Computed values

Q: What does DFT (PBEsol) give for trigonal mercury diiodate (Hg(IO3)2) in P3, trigonal?
A: The theoretical density is 6.49 g/cm^3.

Q: What does a learned potential, which relaxed it where DFT didn't give for NiCd2 in I4/mcm?
A: The MLIP equilibrium volume V_0 is 17.39 A^3/atom, the ΔE_f (MLIP-only relaxation) is -0.030 eV atom⁻¹ and the energy above the hull after geometry optimization with a machine-learning force field alone is 22 meV atom⁻¹.

Task: estimate the DFT (r2SCAN) result for cubic Ba2MgS6W in Fm-3m, cubic.
Answer: mean atomic volume 23 A^3/atom

Q: What does PBEsol with the coupling to phonons give for tetragonal Al2LaZn2 in I4/mmm, tetragonal?
A: The electronic specific heat coefficient γ is 4.89 mJ/(mol K²).

Q: What does DFT (PBEsol) give for trigonal CdSe2Zn in P3m1, trigonal?
A: The Hill shear modulus is 19.63 GPa, the Young's modulus (Voigt–Reuss–Hill average) is 52.77 GPa, the C11 is 80.94 GPa, the C12 is 44.24 GPa and the C13 is 38.72 GPa.

Task: estimate the rev-vdW-DF2 result for NaTaN2 in R-3m (-2.4% biaxial strain in the (11-20) plane, other dimensions held).
Answer: reciprocal of the direction-averaged inverse hole effective mass 0.376 mₑ

Q: What does HSE06@PBE give for trigonal AlInP2 in P3m1, trigonal (+1.6% biaxial strain in the (0001) plane, other dimensions held)?
A: The calculated bandgap energy is 2.3 eV.
When Al0.5In0.5P (alloy, F-43m) is measured, the smallest direct gap is 2.61 eV (film, 6e+17 carriers per cm³, p-type cladding layer in laser structure, photoreflectance).

Task: estimate the DFT (r2SCAN) result for hexagonal AlCaZn in P63/mmc, hexagonal.
Answer: incompressibility 47 GPa

Task: estimate the MACE-MPA-0 (machine-learned potential) result for rhombohedral AlO6Sc3 in R3, rhombohedral.
Answer: C44 90.75 GPa, Poisson's ratio (Voigt–Reuss–Hill average) 0.284, polycrystalline P-wave velocity 8.767 km/s, transverse elastic wave velocity in the polycrystal 4.817 km/s and Debye temperature Θ_D from the average sound velocity 717.4 K

Task: estimate the DFT (r2SCAN) result for rhombohedral Cu5Ge5Lu2Sc3 in R3m, rhombohedral.
Answer: magnetization M 0.0 μ_B/atom

Q: What does DFT (r2SCAN) give for BaCN2 in I4/mcm?
A: The calculated bandgap energy is 3.0 eV.

Q: What does DFT (r2SCAN) give for hydrogen at an interstitial site in hexagonal Pt3Zr5 in P63/mcm, hexagonal?
A: The E_b of one added H atom is 0.72 eV, the volume change on inserting one H atom is 0.8 Å³ and the ΔM_tot of the cell on adding one H atom is 0.00 μ_B.

Q: What does DFT (PBE) give for tetragonal plutonium (Pu) in I4/mmm, tetragonal?
A: The magnetization M is 0.0 μ_B/atom.

Task: estimate the DFT (PBE) result for CaEuTe2 in Pnma.
Answer: mean atomic volume 34 A^3/atom

Task: estimate the hybrid DFT (HSE06) result for hexagonal barium platinate (BaPtO3) in P63/mmc, hexagonal.
Answer: calculated bandgap energy 3.5 eV

Q: What does DFT (PBEsol) give for hexagonal AsCaH2Ni in P-6m2, hexagonal?
A: The resistivity of a square wire of width 8 nm at 300 K is 29.8 uOhm cm.

Task: estimate the PBE+D3(BJ) result for 2H-SnS2 in P-3m1 (-0.5% biaxial strain in the (0001) plane).
Answer: C33 30.45 GPa, C44 10.83 GPa, energy relative to the unstrained structure 0.567 meV atom⁻¹, avg. in-plane stress (+ = tension) -0.766 GPa and Poisson's ratio (Voigt–Reuss–Hill average) 0.238
In experiments on unstrained SnS2 (2H (also labelled 1T), trigonal berndtite, P-3m1), the C33 is 39 GPa (single crystal, 295 K, rho*v_L^2 from time-domain Brillouin scattering velocity).

Q: What does DFT (PBE) give for hexagonal Ni2SeZr in P63/mmc, hexagonal?
A: The mean atomic volume is 15 A^3/atom.

Q: What does r2SCAN+D4 give for tetragonal H4O4Si2Zr in P-4m2, tetragonal?
A: The theoretical density is 2.16 g/cm^3 and the formation energy ΔE_cp relative to the most competing phases is 171 meV atom⁻¹.

Task: estimate the VASP (PBEsol with hybrid band edges) result for CdTe:As ([As] = 10^17.5 cm⁻³, growth temperature 950 °C, anion share 0.3).
Answer: log₁₀ of the valence-band hole concentration in cm⁻³ 17.26, acceptor ionization energy E_A 0.0729 eV, log₁₀(compensating charge density/cm⁻³) 16.75 and dopant supersaturation -0.618 eV

Q: What does DFT (r2SCAN) give for NiPdSi in P4/nmm (no spin)?
A: The theoretical density is 8.51 g/cm^3, the energy of cohesion is 5.12 eV atom⁻¹ and the Fermi-level density of states is 0.13 per eV per atom.

Task: estimate the r2SCAN, static, by perturbation theory result for rhombohedral Ca2O6TiZr in R3, rhombohedral.
Answer: powder-averaged static SHG coefficient 5.43 pm/V and maximum static SHG coefficient for parallel polarizations 10.83 pm/V

Q: What does r2SCAN, from the optical spectrum give for rhombohedral Al3Ca2Mg in R-3m, rhombohedral?
A: The free-carrier plasma frequency ω_p is 5.78 eV.

Task: estimate the DFT (r2SCAN) result for triclinic Br5GaSn2 in P-1, triclinic.
Answer: magnetization M 0.0 μ_B/atom

Q: What does DFT (r2SCAN) give for hexagonal lanthanum aluminum germanide (LaAlGe) in P63/mmc, hexagonal?
A: The ΔE_f is -0.8 eV atom⁻¹.

Task: estimate the r2SCAN+rVV10 result for monoclinic BrCsI6Rb2 in Cm, monoclinic.
Answer: theoretical density 4.34 g/cm^3 and energy of cohesion 2.34 eV atom⁻¹

Q: What does phonons alone in r2SCAN, at 300 K give for rhombohedral LiPd in R-3m, rhombohedral?
A: The electronic mean free path ℓ at T = 300 K is 40.5 nm.

Task: estimate the DFT (r2SCAN) result for Ca2Ge in Pnma.
Answer: theoretical density 3.05 g/cm^3, formation energy ΔE_cp relative to the most competing phases -74 meV atom⁻¹ and energy of cohesion 3.41 eV atom⁻¹

Q: What does DFT (r2SCAN) give for LaMgPb in I4/mmm?
A: The ΔE_f is -0.6 eV atom⁻¹.

Q: What does DFT (PBE) give for zinc-blende indium monophosphide in F-43m, cubic?
A: The CBM effective mass is 0.04 mₑ.
As measured, InP (F-43m) has an electron mass of 0.08 m_e (cubic).

Task: estimate the DFT (PBE) result for monoclinic BaRbSe4V in P21/m, monoclinic.
Answer: calculated lowest direct bandgap 1.19 eV

Task: estimate the DFT (PBE) result for MgNiMnF6 in C2/m.
Answer: theoretical density 3.83 g/cm^3, formation energy ΔE_cp relative to the most competing phases 35 meV atom⁻¹ and energy of cohesion 4.41 eV atom⁻¹